Computed values

## FeLaGe$_{3}$ (I4mm)
r²SCAN results
partial DOS of La 5d states at E$_{F}$ per eV and La atom: 0.22
partial DOS of La 4f states at E$_{F}$ per eV and La atom: 0.074
partial DOS of Fe 3d states at E$_{F}$ per eV and Fe atom: 0.56
partial DOS of Ge 4s states at E$_{F}$ per eV and Ge atom: 0.037
partial DOS of Ge 4p states at E$_{F}$ per eV and Ge atom: 0.19

## B1 tantalum(IV) carbide, -1.2% equibiaxial strain in (111)
PET-OMat-S (machine-learned potential) results
volume: 11.1 A^3/atom
observed: unstrained TaC (Fm-3m): volume = 11.04 Å³/atom (diffraction)

## zinc-blende GaSb (F-43m), Zn on Ga's site next to a vacancy of Ga
HSE results
pairing energy (positive means attraction) for Fermi energy at mid-gap: -0.25 eV
pairing energy (positive means attraction) for Fermi energy at the conduction band edge: -0.66 eV

## NiZr$_{3}$Si$_{3}$ (C2/m)
r²SCAN results
reflectivity at 450 nm: 45 %
reflectivity at 550 nm: 47 %
reflectivity at 633 nm: 51 %
reflectivity at 650 nm: 51 %

## NdKTe$_{4}$ (P4/nbm)
r²SCAN+rVV10 and r²SCAN results
mean polar LO phonon energy: 18 meV

## TaPb$_{2}$LaO$_{6}$ (I4/m), pressure: 6 GPa
HSE results
calculated E$_{gap}$: 2.52 eV

## In$_{4}$Rh$_{5}$Y (P4/mmm)
r²SCAN results
remark: elastically unstable
elastic stiffness C11: 143 GPa
elastic stiffness C12: 201 GPa
elastic stiffness C13: 123 GPa
elastic stiffness C33: 233 GPa
elastic stiffness C44: 70.8 GPa
elastic stiffness C66: 80.9 GPa

## Al$_{0.1875}$Ga$_{0.8125}$N/In$_{0.1875}$Al$_{0.125}$Ga$_{0.6875}$N heterojunction, pseudomorphic on Al$_{0.1875}$Ga$_{0.8125}$N(0001)
HSE06 + spin-orbit coupling results
remark: this method failed a lab check: barrier for holes
valence band offset ΔE$_{v}$ (positive if lower in In$_{0.1875}$Al$_{0.125}$Ga$_{0.6875}$N): -0.247 eV

## WY$_{3}$B$_{7}$ (Cmcm), p-type conduction
r²SCAN + spin-orbit coupling results
remark: The undoped crystal's own electrons and holes change the coefficient by 10 μV/K or more up to 10²¹ per cm³ at 300 K, up to 10²¹ at 600 K and up to 10²¹ at 900 K, and the second set's often at heavier doping and lower temperature too. Those values, of which some even have their sign reversed, hang on the overlap, and on giving electrons and holes the same relaxation time. r2SCAN can close a real gap. HSE06 gives these bands no gap
Seebeck coefficient at 300 K and a carrier concentration of 1e+18 cm⁻³: -19 μV K⁻¹
Seebeck coefficient at 300 K and a carrier concentration of 1e+19 cm⁻³: -18 μV K⁻¹
Seebeck coefficient at 300 K and a carrier concentration of 1e+20 cm⁻³: -11 μV K⁻¹
Seebeck coefficient at 300 K and a carrier concentration of 1e+21 cm⁻³: 45 μV K⁻¹

## Ba$_{3}$MgTa$_{2}$O$_{9}$ (barium magnesium tantalum oxide) (P6$_{3}$/mmc)
a hybrid's calculation of manganese's light (HSE06 ΔSCF on r²SCAN+U's structure, scaled to measurement) results
Mn²⁺ photoluminescence (PL) energy: 1.696 eV

## C$_{10}$H$_{16}$O$_{4}$ (P$\bar{1}$)
HSE results
calculated E$_{gap}$: 7.09 eV

## LaPd8Cu4 (I4/mmm)
r²SCAN results
formation enthalpy: -0.34 eV per atom

## film of VN(100) on FePd(001)
r²SCAN+rVV10 results
shortest nearest-neighbour distance across the interface: 1.89 Å
contact potential difference V$_{CPD}$: -0.905 eV

## BaCu2O2 (I41/amd), interstitial H
HSE results
(1+/0) level relative to the valence band maximum: 1.75 eV
(1+/0) level's depth below the conduction band minimum: 0.83 eV
(0/1-) level relative to the valence band maximum: 1.75 eV
(0/1-) level's depth below the conduction band minimum: 0.83 eV

## Pd$_{3}$Au (I4/mmm)
HSE results
calculated E$_{gap}$: 0.00 eV

## NaMnO$_{4}$ (sodium manganate(VII)) (P2$_{1}$/c)
r²SCAN shifted to the HSE06 gap results
lowest photon energy with direct absorption coefficient α$_{dir}$ ≥ 1 μm⁻¹: 3.20 eV
calculated energy difference ΔE (absorption onset minus band gap): 0.02 eV
lowest photon energy with direct absorption coefficient α$_{dir}$ ≥ 10 μm⁻¹: 3.30 eV
α$_{direct}$ at λ = 589 nm: 0.00 per μm
photovoltaic efficiency limit of a 0.5 μm film from direct optical transitions: 2.8 %

## TiMg$_{2}$SiN$_{4}$ (Pmn2$_{1}$), 300 K
r²SCAN results
force from third-order IFCs as % of that from second-order IFCs at classical thermal displacements: 14
four-phonon scattering as a percentage of all scattering of heat-carrying phonons: 2
percentage contribution of tunneling to thermal conductivity: 1

## NiCo$_{3}$ (I4/mmm), (100) slab, 3.5 Å thick film
GGA-PBEsol results
mean density of states in a window of roughly ±0.2 eV centred on E$_{F}$: 1.224 states/eV per atom
largest on-site spin moment: 1.854 Bohr magnetons

## Ag2ZnSiTe4 (I-42m)
HSE results
calculated smallest direct gap: 0.96 eV
calculated SOC-corrected band gap: 0.72 eV
calculated direct band gap with SOC: 0.72 eV

## Cr3Fe2Si2 (R3m)
r²SCAN results
partial DOS of Cr 3d states at E$_{F}$ per eV and Cr atom: 0.66
partial DOS of Fe 3d states at E$_{F}$ per eV and Fe atom: 0.97
partial DOS of Si 3p states at E$_{F}$ per eV and Si atom: 0.057

## Ca2RuRhGe2 (P-4m2)
r²SCAN results
average atomic basin volume of calcium from Bader analysis: 14.9 Å^3
average atomic basin volume of ruthenium from Bader analysis: 19.7 Å^3
average atomic basin volume of rhodium from Bader analysis: 19.6 Å^3
average atomic basin volume of germanium from Bader analysis: 26.6 Å^3

## CrVO2Cl2 (Pmm2)
r²SCAN+U+rVV10 results
hole mass along the a-axis: 2.4 mₑ
hole eff. mass (b direction): 17 mₑ
m$_{h}$* (∥ c): 35 mₑ

## CuNiCo$_{6}$B$_{4}$ (Pm), double counting: fixed, bands: r2scan, kelvin: 600
r²SCAN+DMFT at 600 K with a fixed double counting, paramagnetic, with an assumed rate for phonons results
remark: with mostly assumed scattering
DMFT resistivity at 600 K: 81 μΩ-cm

## TaLiSiO$_{5}$ (C2/c)
HSE results
optical dielectric constant: 3.31
optical refractive index: 1.82
birefringence Δn: 0.122
normal-incidence reflectivity from ε$_{∞}$: 0.084
electronic polarizability volume: 9.92 Å³ per formula unit